Formula  Space group  Case  Theory  Remark  Result  experiment
Cs2Pu2ZrS6  C2/m  -  r2SCAN+rVV10  -  nearest neighbours (Zr–S) 2.60 Å; nearest neighbours (Pu–S) 2.79 Å; nearest neighbours (Cs–S) 3.45 Å  -
NASICON-type magnesium titanium phosphate  -  -  HSE06  -  electronic permittivity 3.28; refractive index 1.81; birefringence 0.050; reflectance below the gap 0.083; electronic polarisability 45.0 Å³ per formula unit  -
monoclinic Ni2Cu3Au2  C2/m, no. 12  -  r2SCAN  -  calculated band gap 0.00 eV  -
Bi2RuO6  C2/m  (001) surface, ending in Bi over O  r2SCAN  -  calculated gap at face 0.40 eV  -
orthorhombic BaV3Rh5  Cmcm, no. 63  -  r2SCAN  -  calculated band gap 0.00 eV  -
monoclinic CuSb2Xe2F16  P21/c, no. 14  -  r2SCAN+rVV10  -  nearest neighbours (Cu–F) 1.87 Å; nearest neighbours (Sb–F) 1.88 Å; nearest neighbours (Xe–F) 1.94 Å  -
orthorhombic V3Mo2Ru  Cmmm, no. 65  -  r2SCAN  -  energy of formation -0.26 eV/atom  -
triclinic CsPdHBr6  P-1, no. 2  -  r2SCAN+rVV10  -  electron density of states mass 1.1 m_e; effective density of conduction states at 300 K 3.1e+19 per cm³; distance to the next conduction band 0.35 eV; hole mass 2.0 m_e; hole density of states mass 5.4 m_e; effective density of valence states at 300 K 3.1e+20 per cm³  -
rhombohedral silver chromium diselenide (AgCrSe2)  R3m, no. 160  -  r2SCAN  -  mean Bader charge (Ag) 0.45 e; mean Bader charge (Cr) 1.26 e; mean Bader charge (Se) -0.85 e  -
BiScUO6  P-31c  -  HSE06  -  calculated band gap 3.06 eV  -
tetragonal Sc5IrNi4  P4/mmm, no. 123  -  MACE-MPA-0 (machine-learned potential)  -  elastic constant C44 43.83 GPa; Poisson's ratio (Hill average) 0.319; longitudinal speed of sound in a polycrystal 5.225 km/s; transverse speed of sound in a polycrystal 2.696 km/s; elastic Debye temperature 355.2 K  -
trigonal CuZn3C2  P3m1, no. 156  -  r2SCAN  -  net moment 0.00 μB/atom  -
hexagonal Ba3Ga2Al3  P63/mmc, no. 194  -  r2SCAN  -  percent change of axes for 1 percent of volume (a) 0.32; percent change of axes for 1 percent of volume (c) 0.36  -
X2 phase yttrium orthosilicate  -  Y 3d XPS peak, reference: yttrium, in space group 194  r2SCAN  -  binding energy from the valence band top 155.08 eV; binding energy shift -0.72 eV; initial state part of the shift -3.35 eV; screening part of the shift 2.63 eV  -
monoclinic BeAl2Si34C36  Cm, no. 8  -  r2SCAN  -  energy of formation -0.27 eV/atom  -
orthorhombic BaZnCl4  Pbcn, no. 60  holes  r2SCAN + SOC  -  highest power factor over relaxation time (300 K) 5.2 ×10¹⁰ W/(m K² s); highest power factor over relaxation time (600 K) 13 ×10¹⁰ W/(m K² s); highest power factor over relaxation time (900 K) 15 ×10¹⁰ W/(m K² s)  -
wurtz-kesterite Li2ZnSnS4  -  -  HSE06  -  calculated band gap 3.37 eV  band gap = 2.87 eV (powder, diffuse reflectance)
tetragonal CuZn2AlS4  I-42m, no. 121  Al antisite on the Zn site (Al_Zn), in the growth that favours it most  r2SCAN with HSE06 band edges  -  formation energy with Fermi level in mid gap 0.42 eV  -
C9H11IO3  P-1  -  r2SCAN+rVV10  -  hole mass (at 20° from a) 2.4 m_e; hole mass (at 21° from [110]) 4.2 m_e; hole mass (at 11° from the normal to the ab plane) 15 m_e  -
orthorhombic thorium oxyfluoride (ThOF2)  Pmmn, no. 59  -  r2SCAN  doubtful: the cell is unstable against strain in DFT  shear modulus (Hill average) 40.86 GPa; Young's modulus (Hill average) 113.4 GPa; Poisson's ratio (Hill average) 0.387; longitudinal speed of sound in a polycrystal 4.862 km/s; transverse speed of sound in a polycrystal 2.086 km/s; elastic Debye temperature 301.2 K  -
trigonal GeInSbSe  P3m1, no. 156  -  SevenNet-0+D3(BJ) (machine-learned potential)  -  energy of formation -0.21 eV/atom  -
triclinic C8H8INO4S  P-1, no. 2  -  r2SCAN+rVV10  -  quadrupole coupling size (S) 6.21 MHz; highest NQR line (S) 3.12 MHz; field gradient Vzz (I) 114 ×10²¹ V/m²; field gradient's asymmetry (I) 0.10; quadrupole coupling size (I) 1893 MHz; highest NQR line (I) 567 MHz  -
Sr2PtTiO6  P21/c  -  r2SCAN  -  mean Bader charge (Sr) 1.63 e; mean Bader charge (Pt) 1.66 e; mean Bader charge (Ti) 2.31 e; mean Bader charge (O) -1.21 e  -
monoclinic AgAuSe4  P2/c, no. 13  at 600 K  r2SCAN  -  median speed (heat carriers along the worst direction) 1.0 km/s; median lifetime (heat carriers along the worst direction) 11 ps  -
tetragonal Sc2Ti2ReAl3  I-4m2, no. 119  -  PBEsol  -  energy of formation -0.39 eV/atom  -
tetragonal RhCuAg  P4/nmm, no. 129  -  r2SCAN  -  unscreened plasma energy of free electrons 5.30 eV; least unscreened plasma energy over polarisations 4.30 eV; plasmonic quality −ε1/ε2 at 633 nm 0.84; sunlight absorbed by an opaque piece 26 %; daylight through a 10 nm film 21 %; width of hyperbolic range 0.00 eV  -
dehydroxylated pyrophyllite (Al2Si4O11)  -  P substitutional on Si (P_Si), site 2i at 0.23 0.51 0.7  HSE06  -  transition level above valence band (+1/-1) 4.59 eV; transition level below conduction band (+1/-1) 1.53 eV  -
orthorhombic BaPd2GaAl2  Cmcm, no. 63  -  r2SCAN  -  mean Bader charge (Ba) 1.15 e; mean Bader charge (Pd) -1.72 e; mean Bader charge (Ga) -0.33 e; mean Bader charge (Al) 1.31 e  -
NaCl-type holmium monoselenide  -  -  r2SCAN  -  mean interband ε2 from 800 to 2500 nm 2.3  -
1T-titanium diselenide  -  +2.4% uniaxial strain along [1-100]  r2SCAN+D3(BJ)  -  density of states within about 0.2 eV of the Fermi level 0.221 states/eV per atom; mean Fermi velocity 2.970 10⁵ m/s; energy relative to the unstrained cell 4.273 meV/atom; uniaxial stress, positive in tension 2.541 GPa  -
rhombohedral Sn2SeS  R-3m, no. 166  -  r2SCAN+rVV10  -  permittivity at 633 nm (ε1) 19; permittivity at 633 nm (ε2) 34  -
orthorhombic CaCu  Cmcm, no. 63  -  r2SCAN  metallic, and in good metals electrons carry most of the heat  electronic thermal conductivity by Wiedemann Franz at 300 K 79 W/(m K); bulk over shear modulus 2.00; longitudinal sound speed 4.27 km/s; transverse sound speed 2.34 km/s; mean sound speed 2.61 km/s; Debye temperature 271 K; minimum lattice thermal conductivity 0.60 W/(m K)  -